{"formula": "Ni2MnMgSi2", "sg": "P2_1/m", "xc": "r2SCAN meta-GGA", "atomic volume [Å³/atom]": 13}
{"formula": "Ba2Cu3O4Cl2", "sg": "I4/mmm", "xc": "HSE06 hybrid DFT", "atomic volume [Å³/atom]": 20, "expt.": "volume = 19.10 Å³/atom (diffraction)"}
{"formula": "Os4ThCeB4", "sg": "F222", "xc": "r2SCAN meta-GGA", "atomic volume [Å³/atom]": 15}
{"formula": "Hf2NF2", "sg": "P-3m1", "xc": "r²SCAN+rVV10", "atomic volume [Å³/atom]": 12}
{"formula": "CdBi2S4", "sg": "C2/m", "xc": "r2SCAN meta-GGA", "atomic volume [Å³/atom]": 25}
{"formula": "AgGdCaS3", "sg": "C2/m", "xc": "r²SCAN+rVV10", "atomic volume [Å³/atom]": 22}
{"formula": "Tl3TcO5", "sg": "Pmma", "xc": "r2SCAN meta-GGA", "atomic volume [Å³/atom]": 19}
{"formula": "Al2GaN3", "sg": "I4/mmm", "xc": "PET-OMat-S (machine-learned potential)", "atomic volume [Å³/atom]": 9}
{"formula": "alpha-AlH3", "case": "+1% biaxial strain in the (10-10) plane", "xc": "DFT (PBE)", "atomic volume [Å³/atom]": 9, "expt.": "unstrained AlH3 (Pnnm): volume = 9.52 Å³/atom (293 K, diffraction)"}
{"formula": "Fe10Rb4O17", "sg": "P1", "xc": "r2SCAN meta-GGA", "atomic volume [Å³/atom]": 14}
{"formula": "Si4P3H7", "sg": "R3", "xc": "r2SCAN meta-GGA", "atomic volume [Å³/atom]": 17}
{"formula": "Pd3Mg", "sg": "I4/mmm", "xc": "PET-MAD-S 1.6 (machine-learned potential)", "atomic volume [Å³/atom]": 15}
{"formula": "HfN", "sg": "P63/mmc", "xc": "r²SCAN+rVV10", "atomic volume [Å³/atom]": 12, "expt.": "HfN (Fm-3m): volume = 11.53 Å³/atom (diffraction)"}
{"formula": "Li2ZnGe", "sg": "F-43m", "xc": "PET-OMAD-S (machine-learned potential)", "atomic volume [Å³/atom]": 14, "expt.": "volume = 14.28 Å³/atom (diffraction)"}
{"formula": "PdCs2H4", "sg": "P4_2/mnm", "xc": "r²SCAN+rVV10", "atomic volume [Å³/atom]": 24}
{"formula": "La2Rh2InSnGe2", "sg": "Immm", "xc": "r2SCAN meta-GGA", "atomic volume [Å³/atom]": 23}
{"formula": "WGeC2", "sg": "P-4m2", "xc": "MACE-MPA-0 (machine-learned potential)", "atomic volume [Å³/atom]": 12}
{"formula": "MnZnCsF6", "sg": "Imma", "xc": "r2SCAN meta-GGA", "atomic volume [Å³/atom]": 16}
{"formula": "Al4W", "sg": "Cm", "xc": "r2SCAN meta-GGA", "atomic volume [Å³/atom]": 16}
{"formula": "In2Sr", "sg": "P6_3/mmc", "xc": "r2SCAN meta-GGA", "atomic volume [Å³/atom]": 30}
{"formula": "Fe2CuLiTe2S2", "sg": "P222_1", "xc": "r2SCAN meta-GGA", "atomic volume [Å³/atom]": 23}
{"formula": "AlPbGeH", "sg": "P3m1", "xc": "DFT (PBEsol)", "atomic volume [Å³/atom]": 18}
{"formula": "TlCu3Te2", "sg": "C2/m", "xc": "r2SCAN meta-GGA", "atomic volume [Å³/atom]": 23}
{"formula": "CSi3", "sg": "R3m", "xc": "SCAN", "atomic volume [Å³/atom]": 15}